Computed values

crystal, symmetry, system, method, remark, result, lab value
D019 Mn3Ge, -, -, DFT-PBEsol, -, lowest optical phonon at the zone centre (negative if imaginary) 130.5 cm⁻¹, -
rhombohedral In3Al2Sb2As3, R3m, -1% uniaxial strain along [1-100], DFT-r2SCAN, -, lowest optical phonon at the zone centre (negative if imaginary) 30.26 cm⁻¹, -
Sr2SnO4, Cmce, -, MACE-MPA-0 (machine-learned potential), -, lowest optical phonon at the zone centre (negative if imaginary) -39.40 cm⁻¹, -
rhombohedral GaAl3BAs5, R3m, -, SevenNet-l3i5 (machine-learned potential), -, lowest optical phonon at the zone centre (negative if imaginary) 41.93 cm⁻¹, -
γ-FeSi2, -, "+3.6% biaxial strain in the (001) plane, other dimensions held", DFT-r2SCAN, "doubtful: differences from other cells or methods may come from unequal k-meshes, smearings or other settings", lowest optical phonon at the zone centre (negative if imaginary) 260.0 cm⁻¹, -
tetragonal CdSnS2, P4/mmm, on the lattice of CdPbS2, DFT-r2SCAN, -, lowest optical phonon at the zone centre (negative if imaginary) -71.22 cm⁻¹, -
monoclinic OsTlOCl4, C2/m, +1% biaxial strain in the (100) plane, rVV10, -, lowest optical phonon at the zone centre (negative if imaginary) 37.63 cm⁻¹, -
hexagonal FeB2, P6/mmm, -, PET-OMat-S (machine-learned potential), -, lowest optical phonon at the zone centre (negative if imaginary) 180.8 cm⁻¹, -
rhombohedral InAlNSb, R3m, -, DFT-r2SCAN, -, lowest optical phonon at the zone centre (negative if imaginary) -27.22 cm⁻¹, -
m-HfO2, -, +4.5% shear strain between [100] and [010], DFT-PBEsol, -, lowest optical phonon at the zone centre (negative if imaginary) 106.2 cm⁻¹; mean electronic relative permittivity 4.952; long-wavelength refractive index (mean over directions) 2.225, "HfO2 (monoclinic, P21/c): refractive index = 2.01 (film, at 550 nm, spectroscopic ellipsometry); unstrained HfO2 (phase not stated): electronic permittivity = 4 (refractive index squared)"
hexagonal V4AuSnC2, P-6m2, -, PET-OMAD-S (machine-learned potential), -, lowest optical phonon at the zone centre (negative if imaginary) 68.26 cm⁻¹, -
cubic PdAuSn, F-43m, -, DFT-r2SCAN, -, lowest optical phonon at the zone centre (negative if imaginary) 105.1 cm⁻¹, -
tetragonal NbIr, P4/mmm, -, PBEsol+SOC, -, lowest optical phonon at the zone centre (negative if imaginary) 151.0 cm⁻¹, -
tetragonal TiCu2Sb, P4/mmm, -, DFT-HSE06, -, lowest optical phonon at the zone centre (negative if imaginary) 99.42 cm⁻¹, -
orthorhombic SiGe, Fmmm, at 1 GPa, Tersoff (force field), doubtful: it relaxed to a cell whose proportions differ from the given one's by over 8%, lowest optical phonon at the zone centre (negative if imaginary) 200.0 cm⁻¹, -
Y2Ni2Ga, Immm, -1.5% biaxial strain in the (001) plane, PET-OMat-S (machine-learned potential), -, lowest optical phonon at the zone centre (negative if imaginary) 120.5 cm⁻¹, -